DFT results

## cubic Ir3Nb [Pm-3m, #221]
PBEsol results
frequency of the lowest Γ-point optical mode (negative values denote imaginary frequencies): 140.8 cm⁻¹
average linear thermal expansion coefficient at 300 K: 5.979 10⁻⁶/K
mean Gruneisen parameter ⟨γ⟩ (300 K): 2.281
constant-pressure heat capacity (Cp) at 300 K: 97.08 J/(mol K)
298.15 K entropy: 132.16 J/(mol K)

## FeSi-type AlPt
PBEsol with the coupling to phonons results
Sommerfeld coefficient: 0.78 mJ/(mol K²)
expt.: Sommerfeld coefficient 0.86 mJ/(mol K²) (roughly, at low temperatures, from the heat capacity, on a single crystal)